formula  symmetry  system  theory  remark  energy of formation [eV per atom]  measured
LaAl4  Imma  -  DFT-r2SCAN  -  -0.34  LaAl4 (β'): formation enthalpy = -176 kJ/mol
UGa3  Pm-3m  -  DFT-r2SCAN  -  -0.40  formation enthalpy = -153 kJ/mol (298.15 K, liquid gallium solution calorimetry)
indium phosphide  I4/m  -  TM  doubtful: it includes the strain energy of another functional's geometry  0.19  InP (F-43m): formation enthalpy = -75 kJ/mol (298 K, thermochemical tables)
CdAg6Al  P-6m2  -  DFT-HSE06  doubtful: it includes the strain energy of another functional's geometry  -0.05  -
(NH4)2RuCl6  Fm-3m  -  r2SCAN+rVV10  -  -0.76  -
Zr3Ni6Si5  Pmmn  -  DFT-r2SCAN  -  -0.82  -
Pd3Ag6Au2  P-1  -  DFT-r2SCAN  -  -0.09  -
InGa5AsSb5  P3m1  -  r2SCAN+D3(BJ)  doubtful: it includes the strain energy of another functional's geometry  -0.23  -
Mg2O(SO4)  Pnma  -  r2SCAN+U+rVV10  -  -2.36  -
HgSnS  Cmcm  -  rev-vdW-DF2  -  -0.33  -
Pd2Si  P-62m  -  HSE06+D3  -  -0.91  formation enthalpy = -240 kJ/mol, or -0.828 eV/atom (298 K)
Y5CoZn4  P4/mmm  -  DFT-r2SCAN  -  -0.34  -
NiTeO4  P2/c  -  DFT-r2SCAN  -  -1.11  -
TiPd3Al2  P4/mmm  -  DFT-r2SCAN  -  -0.79  -
V3Mn4Ga  Pmmm  -  DFT-r2SCAN  -  -0.27  -
ThCu2Zn9  I41/amd  -  DFT-r2SCAN  -  -0.26  -
ErAcO3  Pnma  -  DFT-r2SCAN  -  -3.81  -
Cu0.746Au0.254  Fm-3m  random alloy  DFT-r2SCAN  -  0.00  -
perovskite cesium calcium hydride  Pm-3m  -  DFT-r2SCAN  -  -0.51  -
TiCo2Ni  I-4m2  -  DFT (LDA)  doubtful: it includes the strain energy of another functional's geometry  -0.29  -
rhombohedral perovskite lanthanum chromite  -  -  r2SCAN+rVV10  doubtful: it includes the strain energy of another functional's geometry  -3.28  LaCrO3 (Pnma): formation enthalpy = -1536 kJ/mol (298.15 K, from solid-state cell emf measured at 875-1175 K)
La2Ir4PdGe3  P-4m2  -  DFT-r2SCAN  -  -0.76  -
LaFe6Ga6  Immm  -  DFT-r2SCAN  -  -0.22  -
ScZrAu  Pnma  -  DFT-r2SCAN  -  -0.54  -
scheelite-type barium molybdate  -  -  optB86b-vdW  -  -2.72  formation enthalpy = -1548 kJ/mol (scheelite, tetragonal, powder, 298.15 K, solution calorimetry)
ordered Hf1.5Zr0.5C  R-3m  -  DFT-r2SCAN  -  -0.74  -
Sn4SbAsSe2  P2/m  -  r2SCAN+rVV10  -  -0.18  -
vanadyl arsenate  P4/n  -  r2SCAN+rVV10  -  -1.90  -
Au2ZnSnTe4  I-4  -  r2SCAN+D3(BJ)  doubtful: it includes the strain energy of another functional's geometry  -0.18  -
ordered MnAs1.5P2.5  P1  -  DFT-r2SCAN  -  -0.19  -
Ga3Al3P2Sb4  Cm  -  DFT-PBEsol  -  -0.18  -
Zr5Pt0.75Sb2.25  P63/mcm  random-alloy phase  DFT-r2SCAN  -  -0.80  -